| Crystal | Space group | System | Theory | Mean atomic volume [Å³/atom] | measured |
|---|---|---|---|---|---|
| UTlF₅ | P2₁/c, no. 14 | - | r²SCAN+U | 16.4 | volume = 16.48 Å³/atom (diffraction) |
| HgBa₂Li₃Sb₄ | P4̄m2, no. 115 | - | r²SCAN+rVV10 | 26.6 | - |
| Sn₂Cd₃S₃Se₂ | R3m, no. 160 | at 2 GPa | HSE06 | 22.4 | - |
| Sb₂Te | P3̄m1, no. 164 | - | r²SCAN+D4 | 30.1 | - |
| Cs3SbCl2F6 | C2/m | - | r2SCAN | 29.7 | - |
| CuAcTe₂ | P2₁/c, no. 14 | - | r²SCAN+rVV10 | 29.8 | - |
| Ta₂AgF₁₂ | P1̄, no. 2 | - | r²SCAN+D4 | 14.4 | volume = 14.84 Å³/atom (diffraction) |
| Zn₃Pd₂Nb | P4/mmm, no. 123 | - | r2SCAN | 14.6 | - |
| BaAu2GeSe3S | P1 | - | r²SCAN+rVV10 | 26.8 | - |
| Ni₂VNb | Imma, no. 74 | - | HSE06 | 13.0 | - |
| Ta₂NO₇ | P1̄, no. 2 | - | r²SCAN+rVV10 | 12.3 | - |
| Mo₂NbC | Cmcm, no. 63 | - | PBEsol | 13.0 | - |
| YOI | Pmmn, no. 59 | - | r²SCAN+D3(BJ) | 26.8 | - |
| SeOF₂ | P1, no. 1 | at 1 GPa | optB88-vdW | 15.3 | SeOF2 (Pca21) at ambient pressure: volume = 16.44 Å³/atom (diffraction) |
| ordered Sr₀.₂₅Ca₀.₇₅O₂ | P2, no. 3 | - | HSE06 | 13.3 | - |
| ordered Ta₀.₅Nb₀.₅Ir₃ | P4/mmm, no. 123 | - | r2SCAN | 14.8 | - |
| SnPtMg₃ | C2/m, no. 12 | - | r2SCAN | 20.8 | - |
| MnFe3 | Pmma | +3% uniaxial strain along [100] | PBEsol | 10.9 | - |
| GaAlI4 | Pnna | - | HSE06 | 47.7 | - |
| InBiO₄ | P2/c, no. 13 | - | HSE06+D3 | 12.7 | - |
| CuPO4 | C2/c | - | r²SCAN+rVV10 | 12.0 | - |
| Ga₂TeS₂ | I4₁md, no. 109 | - | r²SCAN+rVV10 | 25.4 | - |
| Be4IrIn | F-43m | - | AM05 | 10.5 | - |
| Cd5S2Se2Te | P-1 | - | MACE-MPA-0 (machine-learned potential) | 23.8 | - |
| ScY₂O₃N | R3m, no. 160 | - | r2SCAN | 13.9 | - |
| C4H9NO4S | Pc | - | HSE06+D3 | 9.4 | volume = 9.66 Å³/atom (133 K, diffraction) |
| AlZn₁₄Ag | Amm2, no. 38 | - | r2SCAN | 14.8 | - |
| KFr₂H₃ | I4/mmm, no. 139 | - | LDA+SOC | 26.6 | - |
| Ca3Mg | P63/mmc | - | r2SCAN | 36.8 | - |
| CuAuSrSi₂ | I4̄m2, no. 119 | +0.8% strain applied along the [001] axis | optB88-vdW | 19.0 | - |
| ordered Cs₀.₅Rb₀.₅GdO₂ | Pmmn, no. 59 | - | r2SCAN | 18.4 | - |
| Zn₅Au₇ | C2/m, no. 12 | - | r2SCAN | 16.2 | - |